Calculated properties

Ba2CuAgSb2 (space group P-6m2), +1% uniaxial strain along [11-20] / HSE / V/N: 31.0 Å³ per atom
Ni8Zn2In (space group C2/m) / r²SCAN / V/N: 11.7 Å³ per atom
anti-PbCl2-type cesium selenide / vdW-DF-cx / V/N: 42.4 Å³ per atom
MoSi2-type AlAu2 (space group I4/mmm) / HSE / V/N: 16.4 Å³ per atom
Mo₂ZrSiC₄ (space group #156) / HSE12 / V/N: 12.7 Å³ per atom
Al₂LuY (space group #123) / PET-OMat-S (machine-learned potential) / V/N: 22.5 Å³ per atom
GaCu₂AuS₄ (space group #121), (001) plane strained biaxially by +2% / r²SCAN / V/N: 19.3 Å³ per atom
Zn₂Cd₂Se₃Te (space group #5), (001) plane strained biaxially by -0.5% / Stillinger-Weber (force field) / V/N: 26.4 Å³ per atom
PtRh₂W₃ (space group #156) / SevenNet-l3i5 (machine-learned potential) / V/N: 15.5 Å³ per atom
Zr₃HfC (space group #221) / PET-OMAD-S (machine-learned potential) / V/N: 19.0 Å³ per atom
Al₃InP₃Sb (space group #25), (001) plane strained biaxially by -3% / r²SCAN / V/N: 23.1 Å³ per atom
B1 rubidium iodide / r2SCANh / V/N: 50.7 Å³ per atom; vs experiment: volume = 49.47 Å³/atom (diffraction)
SnCoTiLi (space group #216) / r²SCAN / V/N: 13.9 Å³ per atom
ScTlLi₂I₆ (space group #146) / r2SCAN+rVV10 / V/N: 35.1 Å³ per atom
Al₅AsSb₄ (space group #160) / PET-OMat-S (machine-learned potential) / V/N: 28.9 Å³ per atom
Sn₄In₃Ca₂ (space group #12) / r²SCAN / V/N: 27.0 Å³ per atom